Q: What does r²SCAN give for URu₂Zn in P4/mmm, tetragonal?
A: The volume per atom is 16 Å^3/atom.

Q: What does r2SCAN0 give for o-Fe₇C₃ in Pnma, orthorhombic (remark: it relaxed far from the starting structure)?
A: The volume per atom is 10 Å^3/atom.
In the lab, it shows a volume of 9.31 Å³/atom (diffraction).

Task: estimate the GGA-PBEsol result for ScNi2Si3 in I4/mmm.
Answer: volume per atom 14 Å^3/atom

Q: What does r2SCAN+U give for MgNi₂(SeO₃)₂Cl₂ in C2/m, monoclinic?
A: The volume per atom is 14 Å^3/atom.

Q: What does r²SCAN give for Mg3YPd4 in P4/mmm?
A: The volume per atom is 17 Å^3/atom.

Task: estimate the r²SCAN result for K₂FBr in R-3m, rhombohedral.
Answer: volume per atom 26 Å^3/atom

Q: What does r2SCAN+rVV10 give for the random-alloy phase of Cu₀.₈₇₅Ag₀.₁₂₅AlTe₂ in I-42d, tetragonal?
A: The volume per atom is 27 Å^3/atom.

Q: What does r2SCAN+U+rVV10 give for Tl₂MoCl₆ in I4/mmm, tetragonal?
A: The volume per atom is 26 Å^3/atom.

Q: What does HSE03+SOC give for BaMg₂Ge₂ in I4/mmm, tetragonal?
A: The volume per atom is 25 Å^3/atom.
In experiments on it, the volume is 24.71 Å³/atom (diffraction).

Q: What does r2SCAN+rVV10 give for LaS₂Br₂ in C2/m, monoclinic?
A: The volume per atom is 35 Å^3/atom.

Task: estimate the r²SCAN result for BaFeNiP₂ in I-4m2, tetragonal.
Answer: volume per atom 19 Å^3/atom

Q: What does GGA-PBEsol give for LuMg2La in Fm-3m?
A: The volume per atom is 27 Å^3/atom.

Task: estimate the GGA-PBEsol result for Cs₃LuBrCl₅ in P1, triclinic.
Answer: volume per atom 37 Å^3/atom

Q: What does HSE give for Hf₂V₃Pt in R-3m, rhombohedral?
A: The volume per atom is 16 Å^3/atom.

Task: estimate the optB86b-vdW result for Pt₆MgAl in Fm-3m, cubic.
Answer: volume per atom 15 Å^3/atom

Task: estimate the r2SCAN+rVV10 result for CeCl₂F₂ in Cmmm, orthorhombic.
Answer: volume per atom 20 Å^3/atom